With r2SCAN, we obtain for BiSbWO₆ in Cm a hole conductivity effective mass (directional harmonic mean) of 3.617 m0.
With r2SCAN, we obtain for Sr₃Ga₂ intermetallic in P4/mbm a volume magnetization μ0M of 0.027 T and a spin polarization of the density of states at the Fermi level of 23 %.
Calculations on CsCuUS4 in P21/m with r²SCAN+rVV10 yield a Cu quadrupolar coupling magnitude of 23.9 MHz and a Cu NQR frequency ν_NQR (highest line) of 13.0 MHz.
Calculations on cubanite (Fe₂CuS₃) with OFR2 yield a unit-cell parameter a of 6.182 Å, a cell length b of 10.845 Å and a c-axis length of 6.294 Å. Experiment gives Fe2CuS3 (Pnma) a = 6.23, b = 11.12, c = 6.46 Å (diffraction, on the paper's own axes).
With r²SCAN+rVV10, we obtain for IrK₂Br₄Cl₂ in C2/m a convex hull distance ΔE_hull of 2 meV per atom, a crystal binding energy relative to isolated atoms of 3.22 eV/atom, a mass per unit volume of 4.39 g cm⁻³ and a formation enthalpy with spin-orbit coupling of -1.232 eV/atom.
Calculations on La8Ag2Al in C2/m with r2SCAN yield an average partial charge on lanthanum by Bader partitioning of 0.68 e, an average partial charge on silver by Bader partitioning of -1.81 e and an average partial charge on aluminum by Bader partitioning of -1.82 e.
Calculations on cassiterite (tin(IV) oxide) with r2SCAN yield an average partial charge on tin by Bader partitioning of 2.62 e and an average partial charge on oxygen by Bader partitioning of -1.31 e.
With r2SCAN, we obtain for tristrontium tungstate in C2/m a single-crystal elastic constant C46 of -14.1 GPa.